Computed values

## Zn₃YCa₂, slab model of the (110) surface, slab thickness of about 8 Å
MS-B86bl results
work function: 3.15 eV

## η-Sn₄Au (Ccce, #68), +0.8% axial strain in the [001] direction
PBEsol results
lowest optical phonon at the zone centre (negative if imaginary): 30.54 cm⁻¹

## Tl8S3Cl2 (C2/m), (201) surface
r²SCAN+rVV10 results
remark: perhaps lowered by a distortion
surface energy: 0.30 J/m²

## Ti₅Y (P6̄2m, #189)
r²SCAN results
mean interband ε2 from 800 to 2500 nm: 44

## GaNiCaSr (R3m, #160)
r²SCAN+rVV10 results
daylight through a 10 nm film: 49 %
width of hyperbolic range: 0.00 eV
mean interband ε2 from 800 to 2500 nm: 21

## Ta2CoAl3 (R-3m)
PBEsol results
formation energy: -0.40 eV per atom

## CrUSe4 (P2/m)
r²SCAN+rVV10 results
hole mass (along [10−1]): 1.8 m_e
hole mass (along b): 3.1 m_e
hole mass (along [101]): 16 m_e

## NiCo (Pm3̄m, #221)
AM05 results
computed band gap: 0.00 eV

## Au₂AgCu (Pmm2, #25)
r²SCAN results
reflectance (450 nm): 56 %
reflectance (550 nm): 64 %
reflectance (633 nm): 74 %
reflectance (650 nm): 77 %

## C₈H₆N₂S₆ (P2₁/c, #14), external pressure of 1.5 GPa
r²SCAN+D3(BJ) results
volume: 12.2 Å³ per atom
experimental value: C8H6N2S6 (P21/c) at ambient pressure: volume 13.60 Å³/atom (150 K, diffraction)

## GaNaSi₂O₆ clinopyroxene(110)
r²SCAN results
surface energy: 0.87 J/m²

## In₀.₀₆₂₅Al₀.₆₈₇₅Ga₀.₂₅N/aluminum nitride interface on AlN(0001)
HSE06 + spin-orbit coupling results
electron barrier from the first layer into the second: 0.857 eV
computed first layer's gap: 4.302 eV
computed second layer's gap: 5.636 eV

## Ti₅CN₄ (I4/mmm, #139), V(C)⁰, periodic cell with 50 atoms
TASK results
density of states within about 0.4 eV of the Fermi level: 0.375 states/eV per atom

## Pb₂OClF(111) [Cmme]/gallium oxide (100) [C2/m] interface
r²SCAN+rVV10 with HSE06 band edges results
valence offset (film less substrate): 1.26 eV
conduction offset (film less substrate): 0.433 eV

## GaPbAg₂F₈ (P2/m, #10)
r²SCAN shifted to the HSE06 gap results
computed onset above band gap: 0.04 eV
onset of direct absorption at 10 per μm: 1.03 eV
direct absorption at 589 nm: 0.91 per μm
efficiency of an ideal solar cell 0.5 μm thick by direct absorption: 24.3 %

## UMoB4 (Cmmm)
r²SCAN results
electrons per atom (filled shells, U 6d): 2.7
band centre from the Fermi level (filled shells, U 6d): -4.12 eV
electrons per atom (filled shells, U 5f): 2.8
band centre from the Fermi level (filled shells, U 5f): -1.12 eV
electrons per atom (filled shells, Mo 4d): 4.9
band centre from the Fermi level (filled shells, Mo 4d): -3.16 eV

## KYTe₂O₆ (Pnma, #62)
LDA results
computed least direct gap: 2.70 eV

## Heusler Co2TiSn (Fm-3m)
revPBE+D3 results
spin moment of Co: 1.04 μB
spin moment of Ti: 0.01 μB
experimental value: ordered moment 1.03 μB (for Co, Moment per Co)

## NpPr₂O₆ (Pnnm, #58)
r²SCAN results
remark: 4f levels left out
energy above hull: 15 meV/atom
density: 6.22 g/cm³
net moment without 4f moments: 1 μB per formula unit

## Ga₅AuTi₆ (Immm, #71)
r²SCAN+DMFT at 600 K with a fixed double counting, paramagnetic results
paramagnet's gap by DMFT: 0.0 eV
mass enhancement by DMFT: 1.32
electronic heat capacity coefficient γ by DMFT, per formula unit: 28.9 mJ/(mol K²)
instantaneous local moment by DMFT: 1.615 μB
lasting local moment by DMFT: 0.27 μB

## CoCs₂SiO₄ (Cmc2₁, #36)
HSE06 results
sizes of the largest moments within atomic spheres (Co): 2.48 μB

## BaMo₂O₁₆P₄ (P2₁/c, #14)
r²SCAN+U results
shear modulus: 35.6 GPa
Young's modulus: 92.1 GPa
Poisson ratio: 0.29
density: 3.85 g/cm³
hydrostatic bulk modulus: 71.3 GPa
universal anisotropy index: 0.91

## K3Pr2AcO6 (C2/m)
r²SCAN results
electron mass (at 16° from the normal to the ab plane): 0.67 m_e
electron mass (along b): 0.76 m_e
electron mass (at 16° from a): 0.81 m_e

## baddeleyite (ZrO₂), Ca(Zr)-La(Zr) associate
r²SCAN results
lowest energy found relative to the nearest pair (charge -3, 4.56 Å apart): -0.05 eV

## amorphous HfSiO4, interstitial Ni
HSE06 results
remark: this method missed its lab check; a learned potential made the glass; only 3 of 6 sites gave a value
standard deviation over sites of the vertical level above valence band (charge +3 to +2): 0.46 eV

## Si₂H₂S₃ (P4̄2₁c, #114)
HSE06 results
computed least direct gap: 4.24 eV
computed band gap with spin-orbit coupling: 4.24 eV

## NiAl4 (R-3m)
PBEsol results
volume: 14.6 Å³ per atom

## FeCd₂I₆ (C2/m, #12)
r²SCAN+U+rVV10 results
electron mass (along b): 0.70 m_e
electron mass (along a): 2.5 m_e

## Sn₄S₅Te₃ (P3m1, #156), V(Sn)⁰ (site 1 of 4), periodic cell with 36 atoms
LDA results
density of states within about 0.4 eV of the Fermi level: 0.324 states/eV per atom

## In₂Ir₄LaGe₄ (I4̄2m, #121)
r²SCAN results
elastic constant (C11): 271 GPa
elastic constant (C12): 72.5 GPa
elastic constant (C13): 107 GPa
elastic constant (C33): 271 GPa
elastic constant (C44): 86.8 GPa
elastic constant (C66): 19.0 GPa

## Pt₅Co₃ (Cmmm, #65), spin-paired calculation
SOGGA11 results
density of states within about 0.4 eV of the Fermi level: 2.129 states/eV per atom
energy relative to the ferromagnetic start: 317.0 meV per Co atom

## SrCsSb₂As₂ (Pm, #6)
MACE-MPA-0 (machine-learned potential) results
bulk modulus: 26 GPa